First-principles data

Formula  Space group  Theory  Volume per atom [Å^3/atom]  experiment
tetragonal MgCdSi2As4  I-4  HSEsol  23.1  -
cubic Sc4Ir7Si6  Im-3m  PBE  15.4  -
tetragonal RuCu2Al3  P4/mmm  LDA  12.7  -
monoclinic Cu3BS3  Cc  r2SCAN  15.4  -
tetragonal Hf2ZrC3  I4/mmm  PET-OMAD-S (machine-learned potential)  12.4  -
AlB2-type CaSi2  P6/mmm  r2SCAN  20.5  CaSi2 (P-3m1): volume = 22.25 Å³/atom (diffraction)
cubic ZnHg3S4  P-43m  PBEsol  23.7  -
monoclinic Pb2HfO4  P21/c  PBE  19.5  -